Calculated properties

crystal, symmetry, system, theory, V/N [A^3/atom], measured
GeSSe, P3m1, -1.5% uniaxial strain along [0001], PBE+D3(BJ), 21, -
NaP3, R-3m, -, WC, 31, -
F1 Mn1 O1, P4_12_12, -, DFT (PBE), 11, -
Ga1 In1 N2, R-3m, -, PBE+D3, 11, -
Cu2 P2 Sr1, I4/mmm, -, MACE-MPA-0 (machine-learned potential), 17, -
FeCrO2, R-3m, -, r²SCAN+U, 11, -
Fe1 O3 Rb2, C2/m, -, r²SCAN+U, 19, -
Au6 Eu1 Si3, Cmmm, -, DFT (r2SCAN), 20, -
TiNb, Pm-3m, -, MACE-MPA-0 (machine-learned potential), 18, -
Li1 N1 Pb1, P4_2/mmc, at a pressure of 6 GPa, DFT (PBE), 16, -
Cd7 In2 Te10, C2, -, r²SCAN+rVV10, 35, -
Cu1 Lu1 Si1, P6_3/mmc, -, DFT (PBEsol), 17, volume = 17.33 Å³/atom (diffraction)
CaCu5-type YCu5, P6/mmm, -, DFT (PBEsol), 14, volume = 14.81 Å³/atom (diffraction)
Sb2 Sr1 Zn2, P-3m1, -, DFT (r2SCAN), 27, volume = 27.06 Å³/atom (diffraction)
WMoSe4, P-6m2, +2.4% biaxial strain in the (0001) plane, PET-OMAD-S+D3(BJ) (machine-learned potential), 19, -
Li1 Na1 O6 Ta2, Pmn2_1, -, DFT (r2SCAN), 11, -
Ge1 Mg1 O3, R-3c, -, DFT-LDA, 10, "Ge1 Mg1 O3 (C2/c): volume = 10.88 Å³/atom (293 K, diffraction)"
As1 F6 Tl1, R-3, -, r²SCAN+rVV10, 14, -
Se2 Tl1 Y1, I4/mcm, -, PET-OMAD-S (machine-learned potential), 28, -
Ca2 Cd1 Sb2, Cmc2_1, -, r²SCAN+rVV10, 29, "Ca2 Cd1 Sb2 (Pnma): volume = 29.25 Å³/atom (120 K, diffraction)"
LiIr, R3m, -, DFT (r2SCAN), 13, LiIr (P-6m2): volume = 13.36 Å³/atom (diffraction)
Cs2TeI6, Fm-3m, -, DFT (PBEsol), 43, -
Ca1 Ge1 Si3, P6_3mc, -, DFT (r2SCAN), 22, -
TiAl3-type TaGa3, -, -, DFT (r2SCAN), 16, volume = 16.05 Å³/atom (diffraction)